Calculated properties

According to PBE, Cs2LiScCl6 [R-3m] has a calculated Eg (direct) of 3.83 eV.
According to PBE, wurtzite MgTe has a calculated Eg (direct) of 2.37 eV. In experiments on it, the band gap is 3.49 eV (β, wurtzite, direct).
According to HSE06, monoclinic BaCO₃ has a calculated Eg (direct) of 6.41 eV.
At the r2SCANh level, CrScF₅ [P-1, no. 2] shows a calculated Eg (direct) of 3.97 eV and a ρ of 3.09 g/cm³.
According to HSE06, CdClF [Imma, no. 74] has a calculated Eg (direct) of 4.75 eV.
According to r2SCAN, WTaLiO₆ [P-42₁m, no. 113] has a calculated Eg (direct) of 3.45 eV.
According to r2SCAN+U+rVV10, FeCs₃Cl₄F₂ [P4/mmm, no. 123] has a calculated Eg (direct) of 2.56 eV.
According to r2SCAN, In₅KS₈ [C2/m, no. 12] has a calculated Eg (direct) of 2.00 eV.
At the HSE06 level, Ga2SnO4 [Ama2] shows a calculated Eg (direct) of 4.22 eV.
According to HSE06, layered LiFeO2 [R-3m] has a calculated Eg (direct) of 3.70 eV and a ρ of 4.33 g/cm³. Experiment gives LiFeO2 (cubic, Fm-3m) a density of 4.368 g/cm³ (single crystal).
According to HSE06+D3, SiAs2 [Pbam] has a calculated Eg (direct) of 1.29 eV, a ρ of 4.63 g/cm³ and an E_hull (compound itself excluded from the hull) of -21 meV atom⁻¹. As measured, it has a density of 4.3 g/cm³.
At the HSE06 level, Ga₂Mn₂S₅ [P-3m1, no. 164] shows a calculated Eg (direct) of 1.79 eV. Experiment gives it a smallest direct gap of 1.92 eV (powder, diffuse reflectance).